First-principles data

| crystal | space group | system | method | remark | result | experiment |
|---|---|---|---|---|---|---|
| MoP | I41md | (110) surface, 6.8 Å film | r2SCAN meta-GGA | - | mean nearest-neighbour (NN) spacing 2.362 angstrom; distance between the top and bottom atomic planes of the slab 5.723 angstrom; minimum nearest-neighbour distance 2.289 angstrom | - |
| CaReO3 | R-3c | - | HSE06 hybrid DFT | - | calculated bandgap 2.6 eV | - |
| C22H16Cl4CuS18 | P-1 | - | HSE06 hybrid DFT | - | calculated bandgap 0.8 eV | - |
| tin monoxide | Pmn2_1 | fluorine substitutional on oxygen (F_O), in the growth that favours it most | r2SCAN+rVV10 with HSE06 band edges | - | formation energy (charge +1, Fermi level at VBM) -0.63 eV; formation energy (charge -1, Fermi level at VBM) 2.88 eV | - |
| HfTiCoRh | F-43m | - | r2SCAN meta-GGA | - | Co-site μ_spin magnitude (incl. SOC) 1.57 Bohr magnetons; Rh-site μ_spin magnitude (incl. SOC) 0.33 Bohr magnetons; total spin magnetic moment with spin-orbit coupling 1.75 μB per formula unit | - |
| Ba4TaRu3O12 | R-3m | neutral barium monovacancy (V_Ba) (site 1 of 2), 40-atom cell, from the pure elements | r2SCAN meta-GGA | - | defect formation enthalpy ΔHf 6.6 eV | - |
| delafossite copper aluminum oxide | R-3m | - | first-order quasi-harmonic phonons in HSE06 (with r2SCAN's k-mesh correction) | - | vibrationally corrected HSE06 volume V at T = 300 K 10.08 Å³/atom; fraction of the positive expansion contribution compensated by NTE modes (mode Grüneisen parameter γi < 0) at 300 K, calculated with HSE06 0.00 % | volume = 10.04 Å³/atom (diffraction) |
| C16H14ClNO3S | P1 | - | r2SCAN+rVV10 | - | mean net atomic charge of C from Bader analysis 0.25 e; mean net atomic charge of H from Bader analysis 0.06 e; mean net atomic charge of O from Bader analysis -1.16 e; mean net atomic charge of N from Bader analysis -1.27 e; mean net atomic charge of S from Bader analysis 0.21 e; mean net atomic charge of Cl from Bader analysis -0.27 e | - |
| NaTlBa2Br6 | R3 | - | r2SCAN+rVV10 | - | mean net atomic charge of Na from Bader analysis 0.88 e; mean net atomic charge of Tl from Bader analysis 0.67 e; mean net atomic charge of Ba from Bader analysis 1.58 e; mean net atomic charge of Br from Bader analysis -0.78 e | - |
| Ca2Sn3O8 | C2/m | at 600 K | r2SCAN meta-GGA | - | cutoff frequency for 50% of the phonon heat transport in 100 nm grains 77 cm⁻¹; cutoff frequency for 90% of the phonon heat transport in 100 nm grains 210 cm⁻¹ | - |
| film of cubic TiRu (110) on hexagonal AlN (11-20) | - | - | r2SCAN+rVV10 with HSE06 band edges | this method failed a lab check: a barrier's change between two metals on one substrate | n-type Schottky barrier height 2.62 eV; p-type Schottky barrier height 3.03 eV | - |
| PdPt2In2 | C2/c | - | r2SCAN meta-GGA | - | ρ × λ (worst axis) 21.1 ×10⁻¹⁶ Ω m² | - |